When C12H8BrCuN2 (P-1) is calculated with r²SCAN+rVV10, the conduction-band density-of-states effective mass is 8.4 m_0, the effective density of states for electrons at T = 300 K is 6.1e+20 cm^-3, the splitting between the lowest and second-lowest conduction bands is 0.00 eV, the m$_h$* is 7.6 m_0, the density-of-states mass m$_d$* for holes is 7.0 m_0 and the valence band effective density of states N$_v$ at 300 K is 4.6e+20 cm^-3.
We ran the study of a defect in HSE06 (with r²SCAN's lattice and size correction) on interstitial H in LiGaZrSn2Ta2O13 (P21) and found that its donor level below the CBM (HSE06) is 0.74 eV, its defect acceptor ionization energy E$_A$ − E$_V$ calculated with HSE06 is 4.66 eV, its HSE06 trap depth of the deepest defect level, relative to the nearest band edge is 0.74 eV and its E$_f$(H_i⁺, E$_F$ = E$_{VBM}$) from HSE06 referenced to H$_2$(g) is -2.96 eV.
When C2/m Ni3Sn4(100) on P3221 SiO2(10-10) is calculated with r²SCAN+rVV10, the shortest film–substrate distance is 2.00 Å.
When SnCs$_2$ClBr$_5$ (I4mm) (at the lattice parameters of Cs$_2$GeClBr$_5$) is calculated with DFT (PBEsol), the theoretical energy gap is 1.22 eV.
When V$_4$MnCu$_3$O$_{14}$ (P1) is calculated with r²SCAN+U, the volume is 13.5 A^3/atom.
We ran r2SCAN meta-GGA on Al$_5$Ru$_6$Hf (Immm) and found that its Im ε$_{inter}$ at ħω = 0.5 eV is 87, its Im ε$_{inter}$ at ħω = 0.75 eV is 45, its Im ε$_{inter}$ at ħω = 1 eV is 26, its Im ε$_{inter}$ at ħω = 1.25 eV is 14, its Im ε$_{inter}$ at ħω = 1.5 eV is 9.1 and its Im ε$_{inter}$ at ħω = 2 eV is 7.5.
When C$_8$H$_5$BrO$_3$ (P2$_1$/c) is calculated with r²SCAN+rVV10, the d$_{NN}$(H–O) is 1.00 Å, the d$_{NN}$(C–H) is 1.08 Å, the d$_{NN}$(C–O) is 1.22 Å, the minimum C–C interatomic distance is 1.38 Å and the d$_{NN}$(C–Br) is 1.89 Å.
When Sc$_2$RbCl$_6$ (C2/m) is calculated with r²SCAN+rVV10, the electron effective mass perpendicular to the bc plane is 2.4 m_0, the electron mass parallel to the b-axis is 15 m_0 and the m$_e$* along c is 35 m_0.
Experimentally, TaON (P21/c) has a volume of 10.76 Å³/atom (diffraction). When beta-TaON is calculated with DFT (PBEsol), the volume is 10.6 A^3/atom.
When SiO$_2$(101) [I$\bar{4}$2d] on a cubic CaF$_2$(111) substrate is calculated with r²SCAN+rVV10, the shortest film–substrate distance is 1.60 Å.
We ran MACE-MPA-0 (machine-learned potential) on InPd (P63/mmc) (on the lattice of InCu) and found that its softest optical mode frequency at q = 0 (negative if unstable) is 96.44 1/cm.
When AgTa$_3$ (Cmmm) is calculated with r2SCAN meta-GGA, the bulk resistivity times mean free path along the axis where the product is largest is 17.6 ×10⁻¹⁶ Ω m².
We ran r2SCAN meta-GGA on FeMn (Pmmn) and found that its ρ is 7.32 g/cc, its energy relative to the most stable decomposition products is 48 meV/atom, its E$_{coh}$ is 3.90 eV per atom and its DOS at the Fermi level is 0.41 per eV per atom.
When ordered NiCoSe$_{0.5}$S$_{3.5}$ (Pm) is calculated with r²SCAN+DMFT at 600 K with a fixed double counting, the DMFT magnetic-ion character of the band-edge states (lesser of the two edge values, 0 if there is no gap or a broad band defines it) is 0.00 %.
When MnFeB2 (alloy, Pnma) is measured, the saturation moment per atom is 0.6816 μB (magnetometry). We ran r2SCAN meta-GGA on MnFeB2 (Pmc21) and found that its net magnetic moment μ is 0.97 Bohr magnetons per atom.
When AuZnF$_6$ (P2$_1$/c) is calculated with r2SCAN meta-GGA, the formation energy relative to the convex hull is 55 meV/atom, the E$_{coh}$ is 2.87 eV per atom, the ρ is 5.82 g/cc and the DFT+SOC formation energy is -1.628 eV per atom.